[GLLB-SC] ZnHgSSe (P3m1, #156), at a pressure of 0.5 GPa: hole mass (harmonic mean over directions) = 0.214 m_e
[r²SCAN] NaLiCO3 (P-62m): volume = 11.0 Å³/atom [lab value: NaLiCO3 (P1): volume 10.78 Å³/atom (295 K, diffraction)]
[PBE] ScNiSi2 (Cmcm, #63): magnetic moment = 0.00 μB/atom
[r²SCAN] LaUSe5 (Pmmn): density = 7.52 g/cm³, energy above competing phases = 42 meV/atom, cohesive energy = 4.69 eV/atom, states at Fermi level = 0.20 per eV per atom
[r2SCAN+U] LiVF6 (R-3, #148): density = 2.97 g/cm³
[PBE] RbKF2 (P4/mmm, #123): bulk modulus = 27 GPa
[r2SCAN+U] Rb2Os2Mo6O27 (R-3, #148): calculated band gap = 2.49 eV
[MEAM (force field)] Co3NiAl4 (Im-3m, #229): volume = 11.7 Å³/atom
[r²SCAN] Sc3TcAg2 (P4/mmm, #123): phonon-limited resistivity at 300 K along the best direction = 15.32 μΩ cm, ratio of the highest to the lowest resistivity by direction = 1.61, phonon-limited resistivity at 77 K by Ziman's formula in r2SCAN = 3.52 μΩ cm, rise of the phonon-limited resistivity with temperature at 300 K in r2SCAN = 0.357 % per K, Drude lifetime of the electrons at 300 K in r2SCAN = 9.6 fs, plasma energy in r2SCAN = 5.00 eV
[an independent-particle absorption spectrum (r2SCAN, shifted to HSE06's gap)] Sr2ZrTeO6 (R-3, #148): birefringence at 589 nm = 0.013, refractive index at 589 nm = 2.38, calculated height of the onset of absorption above the band gap = 0.09 eV
[r²SCAN] Sc2Re2C3 (C2/m, #12): root-mean-square Fermi velocity = 4.94 10⁵ m/s
[r2SCAN+rVV10] Li2ZnS2 (P-4m2): density = 2.72 g/cm³, cohesive energy = 3.47 eV/atom
[r²SCAN] BaPdP (P-6m2, #187): formation energy = -1.07 eV/atom
[PBEsol] hexagonal lanthanum sesquioxide, at a pressure of 2 GPa: calculated band gap = 3.79 eV [lab value: La2O3 (P-3m1) at ambient pressure: band gap 6.0 eV]
[MACE-MPA-0 (machine-learned potential)] In2AlGaAs3Sb (Pm, #6), Vac_Sb (q = 0) center, 32-atom simulation cell, with respect to the elemental phases: formation energy = 1.61 eV
[LAK] Al4As3Sb (Pmm2, #25): lowest optical phonon at the zone centre (negative if imaginary) = 77.15 cm⁻¹
[MACE-MPA-0 (machine-learned potential)] NbVN2 (Ama2, #40): volume = 9.8 Å³/atom
[HSE06] Li3BiF6 (Fm-3m, #225): magnetic moment = 0.00 μB/atom
[PBEsol] PdNiSi4 (P4/mmm, #123): lowest optical phonon at the zone centre (negative if imaginary) = 106.2 cm⁻¹, resistivity from phonons at 300 K (in the basal plane) = 20.43 μΩ cm, resistivity from phonons at 300 K (along c) = 17.08 μΩ cm, electron-phonon coupling constant λ = 0.476, electrons' mean free path at 300 K = 7.794 nm
[PET-OMAD-S (machine-learned potential)] zirconium trialuminide (Pm-3m, #221), same cell size and shape as ZrIr3: lowest optical phonon at the zone centre (negative if imaginary) = 246.2 cm⁻¹
[r²SCAN] Sc2Hf2Ru7As6 (Fmmm): shear modulus = 97.1 GPa, Young's modulus = 250 GPa
[PET-OMat-S (machine-learned potential)] tetragonal LaC2 (I4/mmm): lowest optical phonon at the zone centre (negative if imaginary) = 262.1 cm⁻¹
[r2SCAN+rVV10] MgAs4 (P41212, #92): density = 4.65 g/cm³, energy above competing phases = -43 meV/atom, cohesive energy = 3.11 eV/atom [lab value: density 4.62 g/cm³]
[WC] sodium yttrium sulfide (R-3m, #166): elastic constant C33 = 67.86 GPa, elastic constant C44 = 26.23 GPa, Poisson's ratio (Hill average) = 0.228, longitudinal speed of sound in a polycrystal = 5.257 km/s, transverse speed of sound in a polycrystal = 3.122 km/s, elastic Debye temperature = 365.7 K
[HSE06, on r2SCAN+rVV10's cells] Cu2ZnCl4 (I-4): HSE06 gap's slope with pressure = 37.3 meV per GPa
[r2SCAN+D4] (SOCl2)(POCl3) (P21, #4): density = 1.99 g/cm³, energy above competing phases = 13 meV/atom
[PBEsol] lead ferrotantalate (Fm-3m, #225) (remark: not the ground state): lattice constant a = 7.975 Å, density = 9.783 g/cm³, mean distance to the nearest neighbour = 2.153 Å, mean distance from Pb to its 12 nearest neighbours = 2.820 Å
[r²SCAN] SrPt2Sb2 (P4/nmm, #129): calculated band gap = 0.00 eV [lab value: SrPt2Sb2 (phase not stated): band gap 0 eV (a metal, no gap)]
[r2SCAN+rVV10] CsRbThBr6 (I-4, #82): density = 4.56 g/cm³, energy above competing phases = 6 meV/atom, cohesive energy = 3.93 eV/atom
[r²SCAN] Li3BeF5 (Pmn21, #31): density = 2.49 g/cm³, energy above competing phases = 23 meV/atom, cohesive energy = 4.71 eV/atom
[PBEsol] TaMo2CN2 (P-6m2, #187): lowest optical phonon at the zone centre (negative if imaginary) = 141.2 cm⁻¹, resistivity from phonons at 300 K (in the basal plane) = 15.36 μΩ cm, resistivity from phonons at 300 K (along c) = 13.82 μΩ cm, electron-phonon coupling constant λ = 0.292, electrons' mean free path at 300 K = 9.953 nm
[r²SCAN] TiMoC2 (R-3m, #166): density = 6.85 g/cm³, cohesive energy = 6.91 eV/atom, states at Fermi level = 0.31 per eV per atom